Simulation summary

r2SCAN meta-GGA run on Si4Ge3C (P-43m) finished: density = 3.945 g/cm³, mean distance to the nearest neighbour = 2.151 Å, lattice constant a = 5.242 Å, mean distance from C to its 4 nearest neighbours = 2.024 Å, mean distance from Ge to its 4 nearest neighbours = 2.363 Å
r2SCAN meta-GGA run on BaSn4Te5 (R-3m) finished: density = 5.99 g/cm³, cohesive energy = 3.24 eV/atom
r2SCAN meta-GGA run on CoSbTe (P213) finished: density = 8.39 g/cm³, energy above competing phases = 43 meV/atom, cohesive energy = 3.32 eV/atom; vs experiment: CoSbTe (marcasite type, Pnnm): density = 8.11 g/cm³ (298 K, X-ray density)
GGA-PBE run on TlY2F7 (C2/m) finished: density = 5.75 g/cm³, energy above competing phases = 85 meV/atom, cohesive energy = 5.43 eV/atom
r2SCAN meta-GGA run on CuFeO(AsO4) (C2/c) finished: density = 4.96 g/cm³, energy above competing phases = 36 meV/atom, cohesive energy = 4.47 eV/atom
GGA-PBE run on Li2GeO3 (Aem2) finished: density = 3.25 g/cm³, energy above competing phases = 21 meV/atom, cohesive energy = 4.67 eV/atom; vs experiment: Li2GeO3 (orthorhombic, Cmc21): density = 3.53 g/cm³
r2SCAN meta-GGA run on CuCoMn2Se4 (I-4) finished: density = 5.08 g/cm³, energy above competing phases = 51 meV/atom, cohesive energy = 3.73 eV/atom, states at Fermi level = 0.47 per eV per atom
r2SCAN meta-GGA run on LiHo2In (Fm-3m) finished: density = 7.42 g/cm³, energy above competing phases = 8 meV/atom, states at Fermi level = 0.62 per eV per atom
r2SCAN+U+rVV10 run on MnAl2O4 spinel (Fd-3m) finished: density = 4.18 g/cm³, energy above competing phases = -27 meV/atom; vs experiment: density = 4.12 g/cm³ (cubic, theoretical density)
r2SCAN meta-GGA run on Ba2Ca2Mn3O9 (P3) finished: density = 5.16 g/cm³, energy above competing phases = 46 meV/atom, cohesive energy = 5.36 eV/atom
r2SCAN meta-GGA run on LaPt3Si (P4mm) finished: density = 13.33 g/cm³, cohesive energy = 6.30 eV/atom, states at Fermi level = 0.62 per eV per atom
r2SCAN+U run on NaLiFeO3 (C2/c) finished: density = 3.81 g/cm³, energy above competing phases = 8 meV/atom
r2SCAN meta-GGA run on CsKTa2O6 (C2/m) finished: density = 6.26 g/cm³, cohesive energy = 6.31 eV/atom
GGA-PBE run on CuCrSe2 (R3m) finished: density = 5.86 g/cm³, energy above competing phases = 59 meV/atom, cohesive energy = 3.58 eV/atom
rev-vdW-DF2 run on MoSBr (F-43m) finished: density = 5.62 g/cm³
r2SCAN+rVV10 run on Li4CoO2F3 (R-3m), spin-paired calculation finished: density = 3.71 g/cm³, cohesive energy = 4.61 eV/atom
r2SCAN meta-GGA run on Pb3Nb4O13 (R3m) finished: density = 6.66 g/cm³, energy above competing phases = 9 meV/atom, cohesive energy = 6.03 eV/atom
r2SCAN meta-GGA run on wurtz-stannite AgCd2GaS4 finished: density = 4.69 g/cm³, energy above competing phases = -1 meV/atom, cohesive energy = 3.18 eV/atom; vs experiment: density = 4.7557 g/cm³ (orthorhombic, X-ray density)
GGA-PBE run on filled skutterudite LaOs4P12 (Im-3) finished: density = 7.83 g/cm³, energy above competing phases = -24 meV/atom, cohesive energy = 5.33 eV/atom, states at Fermi level = 0.32 per eV per atom
GGA-PBE run on Y3Ir4Ga4 (Immm) finished: density = 10.51 g/cm³, energy above competing phases = 53 meV/atom, cohesive energy = 5.50 eV/atom, states at Fermi level = 0.62 per eV per atom
r2SCAN meta-GGA run on ZrReBe (Pnma) finished: density = 10.61 g/cm³, energy above competing phases = 12 meV/atom, cohesive energy = 6.01 eV/atom, states at Fermi level = 0.60 per eV per atom
r2SCAN+rVV10 run on Pb2GeS4 (P21/c) finished: density = 5.72 g/cm³, energy above competing phases = -6 meV/atom, cohesive energy = 3.81 eV/atom
r2SCAN+U run on FeCrO4 (Cmcm) finished: density = 4.00 g/cm³, states at Fermi level = 0.18 per eV per atom
r2SCAN meta-GGA run on GeTa2Te4 (Cmce) finished: density = 7.93 g/cm³, energy above competing phases = -61 meV/atom, cohesive energy = 4.55 eV/atom
GGA-PBE run on AgPO3 (I4122) finished: density = 1.94 g/cm³, energy above competing phases = 43 meV/atom, cohesive energy = 4.56 eV/atom
GGA-PBEsol run on half-Heusler LuNiSb finished: density = 9.983 g/cm³, mean distance to the nearest neighbour = 2.678 Å, lattice constant a = 6.184 Å, mean distance from the Lu site to its 4 nearest neighbours = 2.678 Å; vs experiment: a = 6.219 Å (diffraction)
r2SCAN meta-GGA run on MnB3 (C2/m), spin-paired calculation finished: density = 4.92 g/cm³, cohesive energy = 5.69 eV/atom, states at Fermi level = 0.184 per eV per atom
r2SCAN+rVV10 run on Be3Te2Br2 (I-42d) finished: density = 4.44 g/cm³, energy above competing phases = 21 meV/atom, cohesive energy = 3.53 eV/atom
r2SCAN+U run on LiFeF3 (Fddd) finished: density = 3.38 g/cm³, energy above competing phases = 51 meV/atom
r2SCAN meta-GGA run on LiTi2Tc (P4/mmm) finished: density = 5.18 g/cm³, cohesive energy = 4.40 eV/atom, states at Fermi level = 0.876 per eV per atom
r2SCAN+U run on Ni2P2O7 (P-31m) finished: density = 3.75 g/cm³; vs experiment: Ni2P2O7 (β, C2/m): density = 4.1698 g/cm³ (single crystal, 853 K, X-ray density, high-temperature Weissenberg X-ray)
GGA-PBE run on La2ScAlO6 (I4/m) finished: density = 6.04 g/cm³, energy above competing phases = 27 meV/atom, cohesive energy = 6.84 eV/atom